{"compound": "TiO2", "space_group": "P3221", "measured": "TiO2 (P42/mnm): volume 10.39 Å³/atom (diffraction)", "method": "PBEsol", "atomic volume [A^3/atom]": 19.7}
{"compound": "inverse perovskite Yb3PbO", "measured": "volume 22.94 Å³/atom (diffraction)", "method": "r2SCAN", "atomic volume [A^3/atom]": 22.0}
{"compound": "UCm2N4", "space_group": "Pbam", "method": "r2SCAN", "atomic volume [A^3/atom]": 14.9}
{"compound": "BaLaCu2Ge2", "space_group": "P-3m1", "method": "r2SCAN", "atomic volume [A^3/atom]": 24.1}
{"compound": "MnSn(PO4)2", "space_group": "P21/m", "method": "r²SCAN+U", "atomic volume [A^3/atom]": 12.4}
{"compound": "CaMg5Ta2O2N6", "space_group": "Imm2", "method": "r2SCAN", "atomic volume [A^3/atom]": 10.6}
{"compound": "Sn3SiO5", "space_group": "Pbcm", "method": "r²SCAN+rVV10", "atomic volume [A^3/atom]": 15.2}
{"compound": "Pt4Cu3Ge", "space_group": "I4/mmm", "method": "r2SCAN", "atomic volume [A^3/atom]": 13.7}
{"compound": "LaPtO", "space_group": "Cmcm", "method": "LDA", "atomic volume [A^3/atom]": 18.6}
{"compound": "lithium metagermanate", "space_group": "Cmc21", "measured": "volume 10.66 Å³/atom (diffraction)", "method": "MS2", "atomic volume [A^3/atom]": 10.6}
{"compound": "K3LaPu2Se6", "space_group": "C2/m", "method": "r²SCAN+rVV10", "atomic volume [A^3/atom]": 30.6}
{"compound": "AgAuSn", "space_group": "F-43m", "method": "GAM", "atomic volume [A^3/atom]": 25.3}